## PbHfO3 (lead hafnate) (P2_1/m, no. 11)
GGA-PBEsol results
lowest optical-branch frequency at the BZ center (negative for an imaginary mode): 55.99 cm-1
direction-averaged CLTE at 300 K: 8.489 ppm/K
Grüneisen parameter at 300 K: 0.947
heat capacity at 300 K under constant pressure: 101.60 J/(mol K)
entropy S at T = 298.15 K: 121.20 J/(mol K)

## HfRh (Immm, no. 71)
r²SCAN results
convex hull distance ΔE_hull: 6 meV per atom
cohesive energy of the solid: 6.84 eV per atom
DOS(E_F): 0.43 per eV per atom
unenhanced Sommerfeld coefficient γ: 2.02 mJ/(mol K²)
calculated density: 13.3 g/cc
heat of formation with spin-orbit effects included: -0.945 eV per atom
experiment: HfRh (Pm-3m): formation enthalpy = -192 kJ/mol; HfRh (phase not stated): Sommerfeld coefficient = 2.5 mJ/(mol K²) (annealed 2 h at 1300 °C, low-temperature specific heat)

## RuB (ruthenium monoboride) (P-6m2, no. 187)
PET-OMAD-S (machine-learned potential) results
lowest optical-branch frequency at the BZ center (negative for an imaginary mode): 567.2 cm-1
direction-averaged CLTE at 300 K: 5.500 ppm/K
α_⊥c(300 K): 5.642 ppm/K
linear thermal expansivity along c at 300 K: 5.214 ppm/K
Grüneisen parameter at 300 K: 1.595
heat capacity at 300 K under constant pressure: 37.34 J/(mol K)

## GdMg2Cu9 (P6_3/mmc, no. 194)
r²SCAN results
convex hull distance ΔE_hull: 0.0 meV per atom
cohesive energy of the solid: 3.70 eV per atom
DOS(E_F): 0.40 per eV per atom
unenhanced Sommerfeld coefficient γ: 11.3 mJ/(mol K²)
calculated density: 7.52 g/cc